Calculated properties

Al2B5 (space group Pmmm), NM calculation by r2SCAN → ΔHf -0.01 eV/atom
B20 ruthenium monosilicide by r2SCAN → ΔHf -0.66 eV/atom [expt.: RuSi (phase not stated): formation enthalpy -67 kJ/mol (298 K)]
strontium sulfate (space group P6422) by r2SCAN → ΔHf -2.40 eV/atom [expt.: SrSO4 (Pnma): formation enthalpy -1450 kJ/mol (at 298 K)]
ordered MgTe0.25S0.5Se0.25 (space group Pmm2) by PET-OMAD-S (machine-learned potential) → ΔHf -1.19 eV/atom
MnP5Si3 (space group P1) by r2SCAN → ΔHf -0.17 eV/atom
CdO6PaTa (space group P-31c) by r2SCAN → ΔHf -2.94 eV/atom
PdSe6V2 (space group C2/m) by SevenNet-0 (machine-learned potential) (remark: doubtful: it includes the strain energy of another functional's geometry) → ΔHf -0.54 eV/atom
Ni4SnZr (space group F-43m) by LDA → ΔHf -0.40 eV/atom
Ba2Cu2SeSF2 (space group P4mm) by r2SCAN → ΔHf -2.26 eV/atom
MgMnS4Ti (space group Imma) by r2SCAN → ΔHf -1.37 eV/atom
B2Ba2F14Si (space group C2/m) by r2SCAN → ΔHf -3.64 eV/atom
Mg5N5Pa (space group C2/m) by r2SCAN → ΔHf -1.13 eV/atom